cubic LuS(100)/tetragonal AlInAs2(001) [zincblende (100)] interface / r2SCAN+rVV10 / d_min (film–substrate): 2.84 Å / dipole potential step across the interface: -1.42 eV
Co5Ge [Cmmm] / r2SCAN / maximum local magnetic moment: 1.82 μB / net magnetization: 1.46 T / magnitude of the spin polarization at the Fermi level: 44 % / E(lowest non-FM order) − E(FM): 117 meV per magnetic atom
Sc2Rh4Pt2B [I4/mmm] / r2SCAN / Rh–B nearest-neighbor distance: 2.06 Å / Pt–B nearest-neighbor distance: 2.07 Å / Sc–Rh nearest-neighbor distance: 2.83 Å
high-temperature LiTa3O8 [Pmma] / r2SCAN / Ta–O nearest-neighbor distance: 1.90 Å / Li–O nearest-neighbor distance: 1.96 Å
zinc-blende BP, (110) surface plane / r2SCAN / surface energy σ: 2.10 J m⁻²
Zn3Ga2O6 [R3m] / PBEsol (remark: doubtful) / relative permittivity εr (electronic contribution, averaged over directions): 4.702 / average κL at 300 K: 10.08 W m⁻¹ K⁻¹ / basal-plane (⊥ c) lattice thermal conductivity at T = 300 K: 11.21 W m⁻¹ K⁻¹ / c-axis lattice thermal conductivity at 300 K: 7.821 W m⁻¹ K⁻¹ / isotropic average of the lattice thermal conductivity tensor at 300 K in the absence of isotopic disorder: 10.37 W m⁻¹ K⁻¹ / static refractive index n(0) averaged over directions: 2.168
LaCuGa3 [I-4m2] / r2SCAN / atomic volume: 19.0 Å³ per atom; vs measured: LaCuGa3 (I4mm): volume 19.17 Å³/atom (293 K, diffraction)
Cs4AsF [C2/c] / r2SCAN+rVV10 / principal EFG component Vzz at the As site: 4.85 ×10²¹ V/m² / EFG asymmetry parameter η at the As site: 0.23 / size of the As NMR quadrupolar coupling CQ: 36.5 MHz / max. NQR freq. (As): 18.4 MHz / principal EFG component Vzz at the F site: -0.173 ×10²¹ V/m² / EFG asymmetry parameter η at the F site: 0.35
HoNi4P2 [P42/mnm] / r2SCAN / σ_abs/V for a small spherical nanoparticle in water at λ = 400–700 nm: 21 μm²/μm³ / σ_abs/V for a small spherical nanoparticle in water at λ = 700–1350 nm: 6.4 μm²/μm³
Ti6CoIr5 [Cmmm] / r2SCAN / principal EFG component Vzz at the Co site: 4.62 ×10²¹ V/m² / EFG asymmetry parameter η at the Co site: 0.04 / size of the Co NMR quadrupolar coupling CQ: 46.9 MHz / max. NQR freq. (Co): 10.0 MHz
BaZn2Sb2 [Pnma] / Meep, on r2SCAN with the gap of HSE06 / WGP ER (λ = 365 nm): 41.0 dB / transmittance of the wire-grid polariser at a wavelength of 365 nm: 63 %
MgNiBr4 [R-3m] / HSE06 (remark: without spin-orbit coupling) / electron complexity factor (HSE06): 3.4 / me* (HSE06, lightest direction): 1.56 m0 / HSE06 conduction-band effective mass in the heavy-mass direction: 43.06 m0 / minimum vertical separation between the two lowest conduction bands near the CBM (HSE06): 0.12 eV / assured n-type complexity factor calculated with the HSE06 hybrid functional: 2.9 / assured HSE06 electron DOS effective mass: 4.41 m0